Measurements on NiF2 (P42/mnm) find a C33 of 220.8 GPa (300 K, ultrasonic pulse superposition), a C44 of 46.5 GPa (300 K, ultrasonic pulse superposition) and a C66 of 99.4 GPa (300 K, ultrasonic pulse superposition). B3LYP gives rutile NiF2 (P42/mnm) an elastic tensor component C<sub>33</sub> of 214 GPa, an elastic tensor component C<sub>44</sub> of 44.5 GPa and an elastic tensor component C<sub>66</sub> of 93.1 GPa. DFT (r2SCAN) predicts that orthorhombic B3 Hf1 Nb1 (Cmcm) has a Hf 5d contribution to N(E<sub>F</sub>) in states per eV per Hf atom of 0.18, a Nb 4d contribution to N(E<sub>F</sub>) in states per eV per Nb atom of 0.38 and a B 2p contribution to N(E<sub>F</sub>) in states per eV per B atom of 0.046. r2SCAN+SOC gives hexagonal La1 Rh3 Si2 (P6/mmm) (remark: The undoped crystal's own electrons and holes change the coefficient by 10 μV/K or more up to 10²¹ per cm³ at 300 K, up to 10²¹ at 600 K and up to 10²¹ at 900 K, and the second set's often at heavier doping and lower temperature too. Those values, of which some even have their sign reversed, hang on the overlap, and on giving electrons and holes the same relaxation time) an undoped Seebeck coefficient at 300 K in the density-of-states scattering model of -10 μV K⁻¹, an undoped Seebeck coefficient at 600 K in the density-of-states scattering model of -17 μV K⁻¹ and an undoped Seebeck coefficient at 900 K in the density-of-states scattering model of -21 μV K⁻¹. r2SCAN+SOC predicts that tetragonal Cu1 O1 P1 Pd1 (P4/nmm) has a volume of 15 Å³ per atom.